Computed values

r2SCAN+rVV10 predicts that Ge3SeS2 [P21/m] has an average volume per atom of 21.7 A^3/atom. r2SCAN+rVV10 predicts that SnGe2Sb [Imma] has an average volume per atom of 28.8 A^3/atom. r2SCAN meta-GGA predicts that Pa2ClF8 [No. 12] has an average volume per atom of 20.4 A^3/atom. GGA-PBEsol gives the Ti-W compound TiW [No. 65] an average volume per atom of 15.6 A^3/atom. r2SCAN meta-GGA gives NbMo2Cr [F-43m] an average volume per atom of 15.2 A^3/atom. r2SCAN meta-GGA predicts that the Ti-W compound TiW8 [No. 139] has an average volume per atom of 15.9 A^3/atom. SevenNet-l3i5 (machine-learned potential) gives Ru4IrNiAl6 [P4mm] an average volume per atom of 13.5 A^3/atom. GGA-PBEsol gives Cu2CoSiS4 [No. 121] (remark: not the ground state) an average volume per atom of 16.9 A^3/atom. When Cu2CoSiS4 (I-42m) is measured, the volume is 17.87 Å³/atom (diffraction). BEEF-vdW predicts that copper cadmium zirconium telluride (Cu2CdZrTe4) [No. 39] has an average volume per atom of 32.0 A^3/atom. GGA-PBEsol predicts that SrPdAuAsSb [P4/nmm] has an average volume per atom of 22.3 A^3/atom. vdW-DF3-opt1 gives the Sr-Zn-In compound SrZnIn3 [No. 42] an average volume per atom of 25.4 A^3/atom. GGA-PBEsol gives Hg4SnSe3Te2 [No. 160] an average volume per atom of 25.1 A^3/atom. GGA-PBEsol gives WVO4 [Pbcn] (remark: not the ground state; doubtful) an average volume per atom of 10.2 A^3/atom. r2SCAN meta-GGA predicts that CdSe [Fm-3m] (+2.4% biaxial strain in the (110) plane) has an average volume per atom of 23.6 A^3/atom. When unstrained CdSe (P63mc) is measured, the volume is 28.05 Å³/atom (diffraction). r2SCAN meta-GGA gives V2FeCo [P4/mmm] an average volume per atom of 12.1 A^3/atom. r2SCAN+U gives CoMn(PO4)2 [P21/m] an average volume per atom of 11.2 A^3/atom. r2SCAN meta-GGA predicts that manganese iron arsenide (Mn2FeAs) [No. 47] has an average volume per atom of 13.6 A^3/atom. SevenNet-0 (machine-learned potential) predicts that ordered Sc3Sn0.5Ge0.5S2 [No. 12] (+1% uniaxial strain along [010]) has an average volume per atom of 19.8 A^3/atom. r2SCAN meta-GGA gives strontium zinc oxide (Sr2ZnO3) [No. 15] an average volume per atom of 15.1 A^3/atom. r2SCAN meta-GGA predicts that Ba7SrSi16 [Pm] has an average volume per atom of 29.0 A^3/atom. SevenNet-0 (machine-learned potential) predicts that the W-Al compound WAl [No. 227] has an average volume per atom of 15.8 A^3/atom. HISS gives the Ir-Al compound IrAl4 [No. 166] an average volume per atom of 15.1 A^3/atom. r2SCAN meta-GGA gives RhAuIn4 [P4/mmm] an average volume per atom of 22.3 A^3/atom. r2SCAN meta-GGA gives AmCmZr2O7 [Imma] an average volume per atom of 13.8 A^3/atom.